compound	symmetry	measured	theory	volume [Å³ per atom]
HgLi2S3SiTe	Cm, monoclinic	-	r²SCAN	22.9
C3N6Na5	Im-3m, cubic	-	r²SCAN	13.1
ordered In0.6Ga0.4Sb	P4/mmm, tetragonal	-	r²SCAN	26.2
AlNi2	Cmc2_1, orthorhombic	-	HSE06	11.7
K3S4Sb	Cmc2_1, orthorhombic	volume = 29.12 Å³/atom (diffraction)	r2SCANh	29.4
AlV	Cmmm, orthorhombic	-	r2SCAN-L	14.0
As4Ce3Cu4O2	I4/mmm, tetragonal	-	r²SCAN	17.2
N6Ti4Y	Cmcm, orthorhombic	-	r²SCAN	10.5